AlYO3(130) surface in Imma / r2SCAN meta-GGA / surface energy: 1.78 J/m2
TiSe2O6 in P3 / r2SCAN+rVV10 / volume: 13.2 Å³ per atom [expt.: TiSe2O6 (P21/c): volume 13.75 Å³/atom (diffraction)]
RhNb in P4/mmm / r2SCAN meta-GGA / density ρ: 10.39 g cm⁻³ / E_hull (compound itself excluded from the hull): 0 meV/atom / cohesive energy per atom: 6.36 eV atom⁻¹ / DOS at the Fermi level: 0.79 per eV per atom
Cu4HfS4 in P-43m / r2SCAN meta-GGA / magnetic moment per atom: 0.00 μB/atom